Simulation summary

With r²SCAN, we obtain for Na2NpTiS4 (P2/m) a hole effective mass along the a axis of 0.55 m0 and a m*h,b of 1.4 m0.
With r²SCAN, we obtain for ZnMnAsO (P4/nmm) (two-up, two-down spin sequence) a highest spin moment of any atom of 4.055 Bohr magnetons and an energy relative to the ferromagnetically initialized state of 72.42 meV per Mn atom.
With r²SCAN, we obtain for Ba2ScGaO5 (Imma) a volume per atom of 15.3 Å³/atom.
Calculations on Sc2Ir3Ga (P-3m1) with r²SCAN yield a spectral reflectance R(λ) at 450 nm of 40 %, a spectral reflectance R(λ) at 550 nm of 52 %, a spectral reflectance R(λ) at 633 nm of 57 % and a spectral reflectance R(λ) at 650 nm of 59 %.
Calculations on tetragonal BaO2 with r²SCANh yield a computed band-gap energy of 3.50 eV.
With HSE06, we obtain for Ga2AmSe4 (Cccm) a computed min. direct gap of 1.24 eV.
With r²SCAN+U, we obtain for LaNi2O4 (C2/c) a magnetic Curie temperature of 24 K, a mean-field ordering temperature of 53 K, a TCW of 48 K, a bandwidth of spin-wave excitations of 39 meV, a spin-wave stiffness coefficient of 16 meV Å² and an exchange stiffness of 0.23 pJ/m.
With rev-vdW-DF2, we obtain for As2Ga2S3Te3 (R3m) (biaxially strained by -0.5% in the (0001) plane) (remark: doubtful: the average over energy may be far from the value at the Fermi level itself, and can even change the other way) a N(E) within ~0.2 eV of EF of 0.205 states/eV per atom.
With HSE06 + spin-orbit coupling, we obtain for electrons in BiInO3 (Pcca) a 300 K Seebeck coefficient when doped to 1e+18 carriers per cubic centimeter of -358 μV/K, a 300 K Seebeck coefficient when doped to 1e+19 carriers per cubic centimeter of -172 μV/K and a 300 K Seebeck coefficient when doped to 1e+20 carriers per cubic centimeter of -50 μV/K.
With r²SCAN, we obtain for Sc4InSiN2 (P-6m2) an unscreened intraband plasma energy of 3.93 eV, a lowest principal unscreened plasma frequency of 1.21 eV, a lowest plasmon energy of 13.37 eV, a localized surface plasmon resonance quality factor −ε1/ε2 at 633 nm of 0.12 and a solar absorptance of an opaque sample of 45 %.
With r²SCAN, we obtain for La3Ga2Si4 (C2/m) a formation energy per atom of -0.75 eV per atom.
Experiment gives bulk AgCl (Fm-3m) a band gap of 3.0 eV. With PBEsol, we obtain for a (11-20) slab of AgCl (R3m) (film 4.2 angstroms in thickness) a computed band-gap energy of 2.13 eV.
With a learned potential, we obtain for Se0.616Si0.2Te0.184 glass a dens. of 3.859 g/cm^3, a number density of 29.895 atoms/nm³ and a mean coordination number of 2.423.
Calculations on RaNp2F11 (Ibam) with r²SCAN+U yield a saturation magnetization of 0.20 T and a spin polarization at the Fermi level of 100 %.
Calculations on Am3Si2B6O16 (P-1) with r²SCAN (remark: One compound that might be among its lowest competing phases, Am3Si2O7(BO3) (structure by analogy, space group Pbca, with 128 atoms in its primitive cell), went uncalculated, so the energy above the hull may be too low) yield a formation energy relative to the convex hull of 22 meV/atom.
Calculations on K4LiRh3O8 (R-3m) with HSE06 yield a magnitude of the largest Rh magnetic moment within atomic spheres of 0.51 Bohr magnetons and a magnitude of the largest O magnetic moment within atomic spheres of 0.12 Bohr magnetons.